Computed values

epsilon-zirconium dihydride in #139, at 16 GPa by GGA-PBE -> DOS within ~0.2 eV of EF 0.161 states/eV per atom, avg. Fermi velocity vF 5.135 10⁵ m/s, isotropically averaged Drude plasma energy 4.030 eV, bare in-plane plasma frequency ωp,ab 3.981 eV, Drude ħω_p (c-axis component) 4.125 eV, orientation-averaged ρλ product 18.71 10⁻¹⁶ Ω m²
lithium fluoride (LiF), at 4.5 GPa by r2SCAN meta-GGA -> cell volume per atom 7.5 Å³ per atom; vs observed: LiF (Fm-3m) at ambient pressure: volume = 8.17 Å³/atom (diffraction)
Be1 H1 I1 in #33 by r2SCAN meta-GGA -> net magnetic moment μ 0.00 Bohr magnetons per atom
ThSiTe in P4/nmm by r2SCAN+rVV10 -> density 8.02 g/cm^3, decomposition energy ΔEd (compound minus competing phases) 50 meV atom⁻¹, E_coh 5.57 eV/atom, total DOS at the Fermi energy 0.19 per eV per atom; vs observed: density = 7.97 g/cm³ (tetragonal, powder, directly measured)
Hf1 O6 Sc2 Sr1 in #44, +1.5% (001) biaxial strain, out-of-plane dimension fixed by GGA-PBEsol -> reciprocal of the direction-averaged inverse hole effective mass 1.248 m0, strain energy 5.051 meV atom⁻¹, mean in-plane stress (negative in compression) 4.170 GPa
Cd1 S2 Zn1 in #115 by DFT-LDA -> reciprocal of the direction-averaged inverse hole effective mass 0.305 m0
CuBe2GaS4 in I-42m by r2SCAN meta-GGA -> net magnetic moment μ 0.00 Bohr magnetons per atom
Ca2 Cl5 Ge2 I1 in #164 by HSE06 hybrid DFT -> calculated min. direct gap 0.55 eV
Mo1 Zn9 in #166 by a learned potential, quasi-harmonic to first order, on a structure that the potential relaxed and DFT didn't -> MLIP-predicted CLTE at T = 300 K, averaged over the three axes 18.1 ×10⁻⁶ K⁻¹, MLIP-predicted mode-averaged Gruneisen parameter at T = 300 K 1.96, MLIP-predicted isochoric thermal pressure coefficient at 300 K 5.33 MPa/K, lattice thermal expansion coefficient (1/a)(da/dT) at 300 K with an ML potential 17.8 ×10⁻⁶ K⁻¹, linear thermal expansion coefficient along the b axis at 300 K from a machine-learned potential 17.8 ×10⁻⁶ K⁻¹, thermal expansion coefficient along the c axis at 300 K from a machine-learned potential 18.8 ×10⁻⁶ K⁻¹
Ca4 P2 Te1 in #166 by r2SCAN+rVV10 -> density 2.95 g/cm^3, decomposition energy ΔEd (compound minus competing phases) 22 meV atom⁻¹, E_coh 4.12 eV/atom
palladium diselenide (PdSe₂) in #205, As incorporated on the Se sublattice, substituted fraction x = 1/16 by GGA-PBE -> substitution energy -0.27 eV
Hf1 S4 V1 in #10, free-standing 2D crystal, 1 monolayer by PBE+D3(BJ) -> cleaving energy 0.50 J/m²
Br4 Ge1 Li2 in #123 by r2SCAN+rVV10 -> ΔHf -1.15 eV/atom
B2 cesium iodide by r2SCAN meta-GGA -> Hill-averaged Poisson ratio 0.246, speed of sound (longitudinal, polycrystalline) 2.254 km s⁻¹, transverse elastic wave velocity in the polycrystal 1.308 km s⁻¹, Debye temperature from elastic constants 118.0 K; vs observed: Poisson's ratio = 0.265 (isotropic value compiled from measured elastic data), longitudinal speed of sound = 2.212 km/s (CsCl structure, polycrystal, derived from elastic constants and density, VRH average), transverse speed of sound = 1.276 km/s (CsCl type, 286 K, Hill average of single-crystal elastic constants, ultrasonic pulse), Debye temperature = 126 K (CsCl structure, 298 K, from elastic constants, from room-temperature elastic constants)
double perovskite Ca₂CrWO₆ by r2SCAN+U+rVV10 -> density 6.08 g/cm^3
Cu2 O6 Tc1 Zn1 in #2 by r2SCAN meta-GGA -> largest atom-resolved magnetic moment 0.64 μ_B, Js 0.10 T, magnitude of the spin polarization at the Fermi level 100 %
Pb4 Se1 Te3 in #221 by GGA-PBEsol -> cell volume per atom 32.1 Å³ per atom
B6 Re1 Ti3 in #38 by r2SCAN meta-GGA -> calculated band gap 0.00 eV
chalcopyrite copper aluminum diselenide by GGA-PBEsol -> density 4.835 g/cm^3, mean nearest-neighbour (NN) spacing 2.398 Å, a-axis lattice constant 5.562 Å, c lattice constant 11.04 Å, average of the 4 shortest interatomic distances from the Al site 2.410 Å; vs observed: density = 4.7 g/cm³ (chalcopyrite), a = 5.6 Å (chalcopyrite, 300 K)
Ba2YTaO6 in Fm-3m by r2SCAN meta-GGA -> ΔHf -3.48 eV/atom
LaCu12Be in Fm-3c by r2SCAN+rVV10 -> cell volume per atom 13.0 Å³ per atom
Fe3CrO6 in Cm by r2SCAN+U -> largest atom-resolved magnetic moment 3.90 μ_B, Js 0.21 T, energy change from FM to the most stable non-FM ordering -190 meV per magnetic atom
HgAl2C2 in P-3m1 by r2SCAN meta-GGA -> DOS within ~0.2 eV of EF 0.123 states/eV per atom
pyrochlore Mn₂Sc₂O₇ by r2SCAN meta-GGA (remark: the magnetic order is undecided) -> largest atom-resolved magnetic moment 2.53 μ_B, Js 0.64 T
La1 Li1 O2 in #129 by r2SCAN+rVV10 -> ΔHf -2.85 eV/atom
Ni1 Si1 Ta1 in #62 by r2SCAN meta-GGA -> density 11.19 g/cm^3, decomposition energy ΔEd (compound minus competing phases) -66 meV atom⁻¹, E_coh 6.47 eV/atom, total DOS at the Fermi energy 0.53 per eV per atom
Ag2 Br6 Ti1 in #162 by r2SCAN+rVV10 -> ΔHf -0.91 eV/atom
Ca1 S4 Sc2 in #11, temperature: 300 by Boltzmann equation in PET-MAD, on a structure that the potential relaxed and DFT didn't -> MLIP-BTE ⟨κ_lat⟩ at 300 K 4.31 W m-1 K-1, largest eigenvalue of the κl tensor at 300 K (MLIP + BTE) 6.92 W m-1 K-1, lowest directional lattice thermal conductivity at 300 K from the Boltzmann transport equation with a machine-learning interatomic potential 1.92 W m-1 K-1, max/min LTC anisotropy at 300 K (MLIP-BTE) 3.61, isotropic average of κl at 300 K in the absence of isotopic disorder (MLFF-based Boltzmann transport calculation) 4.34 W m-1 K-1, mode-averaged relative phonon linewidth ⟨Γ/ω⟩ (MLFF + BTE, 300 K) 1.5 %
C1 Ge1 Nb3 in #63, (130) face by r2SCAN meta-GGA -> specific surface energy 1.77 J/m²
P1 Sb1 Sc2 in #123 by GGA-PBEsol -> compression modulus 85 GPa
Br1 Cl2 Ge2 Li1 in #164 by r2SCAN+D4 -> effective mass of electrons 0.07 m0
Ag1 Cl2 Rb1 in #123 by GGA-PBEsol -> G_VRH 10.07 GPa, polycrystalline Young's modulus (Hill) 26.99 GPa, maximum zone-centre phonon frequency ω_max of the modelled cell 231.3 cm-1, Hill-averaged Poisson ratio 0.341, speed of sound (longitudinal, polycrystalline) 3.206 km s⁻¹, transverse elastic wave velocity in the polycrystal 1.576 km s⁻¹